{"formula": "GaInN2", "sg": "P3m1", "xc": "DFT (PBE)", "formation enthalpy [eV atom⁻¹]": -0.12}
{"formula": "hexagonal rhenium diboride", "xc": "PET-OMAD-S (machine-learned potential)", "bulk modulus B [GPa]": 323, "expt.": "bulk modulus = 360 GPa (hexagonal ReB2, synchrotron powder XRD in diamond anvil cell)"}
{"formula": "NaCdP", "sg": "P4/nmm", "xc": "r²SCAN+rVV10", "density [g cm⁻³]": 4.24, "ΔE vs. competing phases [meV atom⁻¹]": 42, "crystal binding energy relative to isolated atoms [eV atom⁻¹]": 2.41}
{"formula": "F5O2Pb2V", "sg": "P-1", "xc": "DFT (r2SCAN)", "V/N [Å3/atom]": 14.4, "expt.": "volume = 14.36 Å³/atom (100 K, diffraction)"}
{"formula": "Ba2ZrS4", "sg": "I4/mmm", "xc": "DFT (r2SCAN)", "formation enthalpy [eV atom⁻¹]": -2.23}
{"formula": "yttrium monocarbide (YC)", "sg": "Pnma", "xc": "a learned potential, quasi-harmonic to first order, on a structure that the potential relaxed and DFT didn't", "orientationally averaged coefficient of linear thermal expansion α at 300 K from a machine-learned interatomic potential [×10⁻⁶ K⁻¹]": 8.7, "linear thermal expansivity α averaged over 300–1000 K with a machine-learned force field [×10⁻⁶ K⁻¹]": 9.7, "average Grüneisen parameter at 300 K from a machine-learning potential": 1.49, "α_V K_T (300 K, ML potential) [MPa/K]": 3.26, "axial thermal expansivity along a at T = 300 K using a machine-learned force field [×10⁻⁶ K⁻¹]": 7.3, "linear thermal expansion coefficient along the b axis at 300 K from a machine-learned potential [×10⁻⁶ K⁻¹]": 6.6}
{"formula": "C2MoNbZr", "sg": "R3m", "xc": "DFT (PBEsol)", "bulk resistivity × MFP, basal plane [10⁻¹⁶ Ω m²]": 16.91, "ρλ along the c-axis [10⁻¹⁶ Ω m²]": 19.34, "Poisson's ratio (Hill)": 0.268, "longitudinal acoustic velocity (polycrystalline average) [km s⁻¹]": 7.198, "isotropic aggregate V_S [km s⁻¹]": 4.052, "Debye temperature derived from elastic moduli [K]": 571.5}
{"formula": "sodium tetrachloroiodate (NaICl4)", "sg": "P4/mbm", "xc": "DFT (r2SCAN)", "total magnetic moment per atom [μ_B/atom]": 0.00}
{"formula": "calcium yttrium aluminate (CaYAlO4)", "sg": "I4mm", "xc": "DFT (r2SCAN)", "density [g cm⁻³]": 4.67, "ΔE vs. competing phases [meV atom⁻¹]": 16, "crystal binding energy relative to isolated atoms [eV atom⁻¹]": 6.53}
{"formula": "rocksalt scandium monosulphide", "xc": "DFT (PBEsol)", "bulk modulus B [GPa]": 111}
{"formula": "AgAu", "sg": "P3m1", "xc": "DFT (PBE)", "electronic density of states near the Fermi level (within about 0.2 eV) [states/eV per atom]": 0.273}
{"formula": "barium trisulfide (BaS3)", "sg": "P-421m", "xc": "r²SCAN+rVV10, averaged at 300 K", "⟨m_h*⟩ [m_e]": 1.52}
{"formula": "Hg", "sg": "I4/mcm", "xc": "DFT (r2SCAN)", "total magnetic moment per atom [μ_B/atom]": 0.00}
{"formula": "Ag2CuIn", "sg": "I-4m2", "xc": "DFT (r2SCAN)", "lowest ω_opt(Γ) (< 0 if imaginary) [cm⁻¹]": 94.16}
{"formula": "barium monogermanide (BaGe)", "sg": "Cmcm", "xc": "DFT (PBEsol)", "remark": "doubtful", "bulk resistivity at room temperature [μΩ cm]": 67.4}
{"formula": "crystal of GaAs with zinc doping of 10^18.1 per cm³, thermally annealed at 400 °C following 520 °C growth at anion share 0.6 under hydrogen at 10^−1 bar", "xc": "HSE (33% exact exchange) defect energies in mass action", "log10 of the free hole concentration p in cm⁻³": 18.03, "dopant supersaturation [eV]": -0.411}
{"formula": "Co2RhSn", "sg": "F-43m", "case": "double counting: fixed, kelvin: 600", "xc": "PBEsol+DMFT at 600 K with a fixed double counting, paramagnetic", "DMFT spectral gap in the paramagnetic state [eV]": 0.0, "largest long-lived local moment along one axis in paramagnetic DMFT [μ_B]": 1.9, "largest DMFT instantaneous on-site magnetic moment (z component) [μ_B]": 1.99}
{"formula": "strontium selenite (SrSeO3)", "sg": "P21/m", "xc": "r²SCAN+rVV10", "formation enthalpy [eV atom⁻¹]": -2.11, "expt.": "SrSeO3 (phase not stated): formation enthalpy = -250.4 kcal/mol (298 K)"}
{"formula": "Cs2AgF5", "sg": "F222", "xc": "DFT (r2SCAN)", "V/N [Å3/atom]": 22.1}
{"formula": "CsSe6U2", "sg": "Immm", "xc": "DFT (PBE)", "total magnetic moment per atom [μ_B/atom]": 0.44}
{"formula": "monocalcium ferrite (CaFe2O4)", "sg": "I-4", "xc": "r²SCAN+U", "density [g cm⁻³]": 3.36, "ΔE vs. competing phases [meV atom⁻¹]": 110, "expt.": "CaFe2O4 (Pnma): density = 4.68 g/cm³"}
{"formula": "TiPtNiAl3", "sg": "Amm2", "case": "(010) surface, 3.9 Å film", "xc": "EAM (force field)", "specific surface energy [J m⁻²]": 1.47}
{"formula": "MnCl2", "sg": "Pnnm", "xc": "a study of an altermagnet's splitting in HSE06 (with r²SCAN+U's k-mesh correction)", "average altermagnetic splitting ⟨ΔE⟩ from HSE06 [eV]": 0.106}
{"formula": "layered perovskite distrontium titanate", "case": "-0.5% uniaxial strain along [001]", "xc": "DFT (PBEsol)", "remark": "without LO-TO splitting", "maximum zone-center phonon frequency (no LO-TO splitting) [cm⁻¹]": 565, "expt.": "unstrained Sr2TiO4 (I4/mmm): highest zone-centre phonon = 578 cm⁻¹ (powder, Raman)"}
{"formula": "CaCdTl4", "sg": "Cmmm", "case": "wavelength: 300, thickness: 10", "xc": "PBEsol, from the optical spectrum", "conduction-electron plasma energy [eV]": 5.92}
{"formula": "CoTa3", "sg": "I4/mcm", "xc": "DFT (PBE)", "total magnetic moment per atom [μ_B/atom]": 0.00}
{"formula": "LaRu2Si2", "sg": "I4/mmm", "xc": "r²SCAN+rVV10", "density [g cm⁻³]": 7.46, "ΔE vs. competing phases [meV atom⁻¹]": -107, "crystal binding energy relative to isolated atoms [eV atom⁻¹]": 6.39, "Fermi-level density of states [per eV per atom]": 0.38}
{"formula": "AlMoNbTi", "sg": "F-43m", "case": "on the lattice of TiNbMoRu", "xc": "DFT (PBE)", "average v_F [10⁵ m/s]": 2.283}
{"formula": "RbCrO2", "sg": "R-3m", "xc": "r²SCAN+U+rVV10", "density [g cm⁻³]": 5.46, "ΔE vs. competing phases [meV atom⁻¹]": -1}
{"formula": "NaLiS", "sg": "Imm2", "xc": "DFT (PBEsol)", "V/N [Å3/atom]": 19.4}
{"formula": "Ba3N3Tc", "sg": "P63/m", "xc": "r²SCAN+rVV10", "formation enthalpy [eV atom⁻¹]": -0.84}
{"formula": "Li2V(PO4)F2", "sg": "P1", "xc": "r²SCAN+U", "formation enthalpy [eV atom⁻¹]": -2.79}